a hybrid's calculation of manganese's light (HSE06 ΔSCF on r2SCAN+U's structure, scaled to measurement) run on orthorhombic ZnCdSrF₆ (Aea2), ion: Mn2+, site: Cd finished: energy of Mn²⁺'s emission = 2.35 eV
a hybrid's calculation of manganese's light (HSE06 ΔSCF on r2SCAN+U's structure, scaled to measurement) run on MgB2H2F6 (R-3) finished: energy of Mn²⁺'s emission = 2.28 eV
a hybrid's calculation of manganese's light (HSE06 ΔSCF on r2SCAN+U's structure, scaled to measurement) run on CaTe3O8 (C2/c) finished: energy of Mn²⁺'s emission = 2.22 eV